{"compound": "SnF4", "space_group": "I41/a", "system": "at 600 K", "method": "r2SCAN", "phonon thermal conductivity [W/(m·K)]": 2.2, "κ_lat without phonon-isotope scattering [W/(m·K)]": 2.2, "lattice thermal conductivity at a crystallite size of 100 nm [W/(m·K)]": 2.0, "thermal diffusivity α (lattice only) [mm²/s]": 0.67, "ρc_v [MJ/(m³ K)]": 3.33, "heat-capacity-weighted phonon–phonon linewidth in per cent of frequency": 7.1}
{"compound": "rhombohedral KErTe₂", "space_group": "R3̄m, No. 166", "method": "r2SCAN+rVV10", "mean atomic volume [Å^3/atom]": 34.2, "experiment": "volume 34.06 Å³/atom (diffraction)"}
{"compound": "NdMoO4Br", "space_group": "P-1", "system": "Nb on Mo's site, site 2i at 0.27 0.59 0.63", "method": "r2SCAN with HSE06 band edges", "remark": "further charges may be stable", "spectral width of the emission at room temperature (e⁻ capture, initial q = 0) [eV]": 0.57}
{"compound": "tetragonal Ti₂RhSn", "space_group": "P4/mmm, No. 123", "method": "r2SCAN", "DOS at EF [per eV per atom]": 0.59}
{"compound": "monoclinic CuSn₂GaO₄", "space_group": "C2/m, No. 12", "method": "HSE06", "softest optical mode frequency at q = 0 (negative if unstable) [cm-1]": 79.21}
{"compound": "tetragonal Cs₂V₅O₁₃", "space_group": "I4mm, No. 107", "method": "r2SCAN", "largest atomic magnetic moment [μB]": 0.53, "magnetization [T]": 0.00, "lowest energy among non-FM spin configurations, referenced to FM [meV per magnetic atom]": -12}
{"compound": "hexagonal Ca₂PtAuP₂", "space_group": "P6̄m2, No. 187", "system": "(001)-plane biaxial strain: +3%", "method": "optPBE-vdW", "DOS within ~0.2 eV of EF [states/eV per atom]": 0.297, "total energy per atom referenced to zero strain [meV per atom]": 11.79, "half-trace of the in-plane stress tensor (compression negative) [GPa]": 3.082}
{"compound": "orthorhombic CdBeSe₂", "space_group": "Pmc2₁, No. 26", "method": "r2SCAN", "maximum thickness-shear electromechanical coupling coefficient k² [%]": 0.4, "largest effective transverse piezoelectric coefficient of a clamped film [C/m2]": 0.16, "energy harvesting figure of merit in the optimum orientation [GPa]": 0.32}
{"compound": "monoclinic Rb₂Na₂IrO₄", "space_group": "P2₁/c, No. 14", "method": "r2SCAN", "formation energy relative to the convex hull [meV per atom]": 0.0, "atomisation energy per atom [eV atom⁻¹]": 3.87, "ρ [g/cm3]": 5.18, "E_form (SOC) [eV atom⁻¹]": -1.411}
{"compound": "trirutile ZnSb₂O₆(100)/β-TeO₃(101̄1) junction", "method": "r2SCAN+rVV10", "W_sep [J m⁻²]": 2.11, "shortest nearest-neighbor distance across the interface [angstrom]": 1.90, "interface dipole potential [eV]": -1.27}
{"compound": "monoclinic Pd₂NiPtSi₂", "space_group": "P2₁/m, No. 11", "system": "superlattice period 4 + 4", "method": "r2SCAN+rVV10", "heat of formation [eV atom⁻¹]": -0.65}
{"compound": "Sr2PtZn4Ga3", "space_group": "P-4m2", "method": "r2SCAN", "Pt 5d orbital occupancy per atom": 9.3, "DOS-weighted average of E − EF over occupied Pt 5d states [eV]": -3.04, "Zn 3d orbital occupancy per atom": 10, "DOS-weighted average of E − EF over occupied Zn 3d states [eV]": -7.43, "Ga 4s orbital occupancy per atom": 1.6, "DOS-weighted average of E − EF over occupied Ga 4s states [eV]": -6.33}
{"compound": "rhombohedral Ba₂CaPt₇B₂", "space_group": "R3̄m, No. 166", "method": "r2SCAN", "principal EFG component Vzz at the Ba site [×10²¹ V/m²]": -2.95, "EFG asymmetry (Ba)": 0.00, "unsigned quadrupole coupling constant (QCC) of Ba [MHz]": 16.8, "Ba NQR frequency ν_NQR (highest line) [MHz]": 8.40, "principal EFG component Vzz at the Ca site [×10²¹ V/m²]": 3.80, "EFG asymmetry (Ca)": 0.00}
{"compound": "trigonal ordered CdSe₀.₅S₀.₅", "space_group": "P3m1, No. 156", "method": "r2SCAN and r2SCAN+rVV10", "remark": "signs depend on the cell's orientation", "electrooptic constant r33 [pm/V]": 3.53, "electrooptic constant r13 [pm/V]": -1.47, "electrooptic constant r51 [pm/V]": -1.40, "electrooptic constant r22 [pm/V]": 0.33}
{"compound": "Fm-3m Cu(100) on P-42m AgIn5Se8(001)", "method": "r2SCAN+rVV10", "shortest nearest-neighbor distance across the interface [angstrom]": 2.35, "interface dipole potential [eV]": -0.52}
{"compound": "tetragonal RbCuS", "space_group": "I4/mmm, No. 139", "method": "r2SCAN", "ρ [g/cm3]": 3.053, "mean nearest-neighbour (NN) spacing [angstrom]": 2.521, "a-axis lattice constant [angstrom]": 10.89, "unit cell dimension c [angstrom]": 6.644, "average S-site bond length (2 nearest neighbors) [angstrom]": 2.131}
{"compound": "ferroelectric orthorhombic hafnia", "system": "Al replacing Hf complexed with Zr replacing Hf", "method": "HSE06", "pairing energy for EF at midgap (isolated defects minus complex) [eV]": 0.02, "pairing energy for EF at the CBM (isolated defects minus complex) [eV]": -0.40, "pairing energy for neutral pair from neutral constituents (isolated defects minus complex) [eV]": 0.01}
{"compound": "SrP2", "space_group": "P21/c", "system": "electrons", "method": "HSE06 + spin-orbit coupling", "maximum power factor per unit relaxation time (PF/τ) at 600 K [×10¹⁰ W/(m K² s)]": 16, "maximum power factor per unit relaxation time (PF/τ) at 900 K [×10¹⁰ W/(m K² s)]": 27}
{"compound": "rhombohedral Al₆C₃N₂", "space_group": "R3̄m, No. 166", "system": "holes", "method": "HSE06 + spin-orbit coupling", "S (600 K, doping 1e+18 cm⁻³) [uV/K]": -231, "S (600 K, doping 1e+19 cm⁻³) [uV/K]": 60, "S (600 K, doping 1e+20 cm⁻³) [uV/K]": 290, "S (600 K, doping 1e+21 cm⁻³) [uV/K]": 101}
{"compound": "glassy SiO₂-Al₂O₃-TiO₂ (molar ratio 70.4:23.5:6.2)", "method": "HSE06", "remark": "a learned potential made the glass", "calculated bandgap with tail states [eV]": 4.918}
{"compound": "orthorhombic ThGa", "space_group": "Pnma, No. 62", "method": "r2SCAN", "total spin magnetic moment with spin-orbit coupling [μB per formula unit]": 0.31}
{"compound": "Np2H2I3Cl", "space_group": "P3m1", "method": "r2SCAN+rVV10", "formation energy relative to the convex hull [meV per atom]": 5, "atomisation energy per atom [eV atom⁻¹]": 3.91, "ρ [g/cm3]": 7.03, "E_form (SOC) [eV atom⁻¹]": -1.324}
{"compound": "orthorhombic CaNb₂O₄", "space_group": "Pbcm, No. 57", "method": "HSE06", "calculated bandgap [eV]": 2.09}
{"compound": "orthorhombic La₃Mg₂Au₃Sn", "space_group": "Amm2, No. 38", "method": "r2SCAN", "volume-normalized absorption cross section of a small nanosphere in water (400–700 nm) [μm²/μm³]": 18, "volume-normalized absorption cross section of a small nanosphere in water (700–1350 nm) [μm²/μm³]": 4.5}
{"compound": "trigonal La₃NiAl₂O₉", "space_group": "P321, No. 150", "method": "r2SCAN+U", "Poisson ratio": 0.28, "ρ [g/cm3]": 6.74, "incompressibility K [GPa]": 190}
{"compound": "rhombohedral (H₃O)₂KV₃(HF)₆F₁₈", "space_group": "R3̄, No. 148", "method": "HSE06", "total magnetic moment per atom [μB per atom]": 0.00}
{"compound": "Cu2Ga2GeSiS8", "space_group": "C2", "method": "HSE06", "mean atomic volume [Å^3/atom]": 20.6}
{"compound": "cubic Pd₃Ga₇", "space_group": "Im3̄m, No. 229", "method": "r2SCAN", "phonon energy at 50% accumulation of the 77 K electrical resistivity [meV]": 9.2}
{"compound": "rhombohedral K₃Pu₃TeS₈", "space_group": "R3̄m, No. 166", "method": "r2SCAN+rVV10", "μ_Pu [μB]": 4.73, "μ_Te [μB]": 0.04}
{"compound": "orthorhombic chromium dioxide", "space_group": "Pnma, No. 62", "system": "(101) surface, terminated by O over O and CrO", "method": "r2SCAN", "outward relaxation of surface O atoms relative to the slab center [angstrom]": -0.03}
{"compound": "orthorhombic silver nitrite", "space_group": "Imm2, No. 44", "method": "HSE06", "calculated bandgap [eV]": 2.66}
{"compound": "monoclinic C₁₂H₁₆CaN₁₂O₁₆Rb₂", "space_group": "C2/m, No. 12", "method": "r2SCAN+rVV10", "unsigned quadrupole coupling constant (QCC) of Ca [MHz]": 1.95, "Ca NQR frequency ν_NQR (highest line) [MHz]": 0.398}